Measurements on BaAu2P4 (Fddd) find a volume of 22.54 Å³/atom (293 K, diffraction). r2SCAN predicts that BaAu2P4 [Fddd] has a volume per atom of 23.3 A^3/atom.
r2SCAN gives the V-Cr-Co-Ir compound VCrCoIr [Pmmm] a formation energy of -0.17 eV/atom.
vdW-DF2 predicts that ZrAgGe (zirconium silver germanide) [P4/nmm] (remark: doubtful: it includes the strain energy of another functional's geometry) has a formation energy of -0.18 eV/atom.
PET-OMat-S (machine-learned potential) predicts that InAl4N5 [R3m] has an incompressibility of 172 GPa.
r2SCAN gives the Mg-Ag-Sn compound Mg6AgSn [P4/mmm] a reflectivity (450 nm) of 76 %, a reflectivity (550 nm) of 76 %, a reflectivity (633 nm) of 78 % and a reflectivity (650 nm) of 79 %.
r²SCAN+rVV10 shifted to the HSE06 gap predicts that C12H30N2O7 [R3] has an index of refraction at 589 nm for light polarized perpendicular to the c-axis of 1.59 and a refractive index for 589 nm light polarised parallel to the c-axis of 1.61.
r²SCAN with HSE06 band edges gives the Al2O3–AuTi interface (remark: a learned potential made the glass; doubtful) a hole barrier height of 4.32 eV.
r2SCAN predicts that Sr2FeO3 [Immm] has a volumetric mass density of 5.18 g/cm3, an energy above the lowest-energy combination of other phases of 36 meV/atom and a cohesive energy (E_coh) of 5.29 eV/atom.
r²SCAN+rVV10 gives Ni3P2S8 [P-3m1] a number of electrons in occupied 3d states per Ni atom of 8.7, a Ni 3d-band center vs. VBM (occupied states) of -1.29 eV, a number of electrons in occupied 3p states per P atom of 2.8, a number of electrons in occupied 3p states per S atom of 4.5 and a S 3p-band center vs. VBM (occupied states) of -3.59 eV.
r2SCAN gives ZrSn2O6 (zirconium tin oxide) [P-31m] (at a temperature of 600 K) a lattice thermal conductivity κL in the a direction of 8.1 W m⁻¹ K⁻¹, a b-axis lattice thermal conductivity of 8.1 W m⁻¹ K⁻¹ and a κL along c of 7.2 W m⁻¹ K⁻¹.
r²SCAN+rVV10 and r²SCAN gives Y5AgSe8 (yttrium silver selenide) [F-43m] (remark: signs depend on the cell's orientation) a piezoelectric coefficient e14 of 0.02 C/m2.
r²SCAN+SOC gives electrons in CuSnSbSe3 [P21/m] (remark: The undoped crystal's own electrons and holes change the coefficient by 10 μV/K or more up to 10¹⁹ per cm³ at 600 K and up to 10²⁰ at 900 K, and the second set's often at heavier doping and lower temperature too. Those values hang on the gap, and on giving electrons and holes the same relaxation time. r2SCAN usually makes a gap too narrow. HSE06 gives these bands a gap of 0.66 eV) a peak thermoelectric power factor per relaxation time at 300 K of 22 ×10¹⁰ W/(m K² s), a peak thermoelectric power factor per relaxation time at 600 K of 53 ×10¹⁰ W/(m K² s) and a peak thermoelectric power factor per relaxation time at 900 K of 80 ×10¹⁰ W/(m K² s).
r²SCAN+U predicts that W17O47 (tungsten oxide) [P2/m] has a volumetric mass density of 7.42 g/cm3.
MS-PBEl gives WInO4 (tungsten indium oxide) [Cmmm] a volume per atom of 12.3 A^3/atom.
r²SCAN+rVV10 gives SbSe6IF6 [P2/c] an average electron effective mass of 1.10 m₀.
r2SCAN predicts that Na4CdSi2Se6 [C2] has a hole mass 16° off [10−1] of 1.8 m₀, a hole effective mass along [010] of 2.0 m₀ and a hole mass 10° off [101] of 3.1 m₀.
r2SCAN gives Cd4SnTe5 (cadmium tin telluride) [R3m] (remark: without LO-TO splitting) a maximum zone-center phonon frequency (no LO-TO splitting) of 154 cm-1.
r²SCAN+rVV10 gives GeSb4Se7 [P-3m1] a Pugh ratio (K/G) of 1.56, a longitudinal sound velocity of 3.46 km s⁻¹, a vt of 2.03 km s⁻¹, a vm of 2.25 km s⁻¹, a θ_Debye of 225 K and a minimum lattice thermal conductivity of 0.47 W m⁻¹ K⁻¹.
r²SCAN+rVV10 predicts that I4/mmm SrGa4(112) on Pmmn TaNi3(010) has a work of separation of 3.50 J/m², a closest atomic contact across the interface of 2.32 Å and a contact potential difference V_CPD of -0.91 eV.
r2SCAN predicts that the Zr-Ir-Zn compound Zr4IrZn [I422] has an ε2 at 0.5 eV excluding the intraband (Drude) term of 163, an ε2 at 0.75 eV excluding the intraband (Drude) term of 81, an ε2 at 1 eV excluding the intraband (Drude) term of 53, an ε2 at 1.25 eV excluding the intraband (Drude) term of 36, an ε2 at 1.5 eV excluding the intraband (Drude) term of 27 and an ε2 at 2 eV excluding the intraband (Drude) term of 19.
r2SCAN predicts that the La-Mg-Ag compound La6MgAg5 [Immm] has a shortest La–Ag bond length of 3.18 Å and a shortest La–Mg bond length of 3.39 Å.
r2SCAN predicts that a chalcopyrite MgSnP2(110) slab has a surface IP of 5.67 eV.
r2SCAN predicts that the V-W-Mo compound VWMo [I4mm] has a width of the energy range where the principal components of Re ε differ in sign of 0.00 eV and an absorptive part ε2 of the interband dielectric function averaged from 800 to 2500 nm of 39.
r²SCAN+rVV10 gives RbLiTiI6 [P312] a max. NQR freq. (I) of 155 MHz.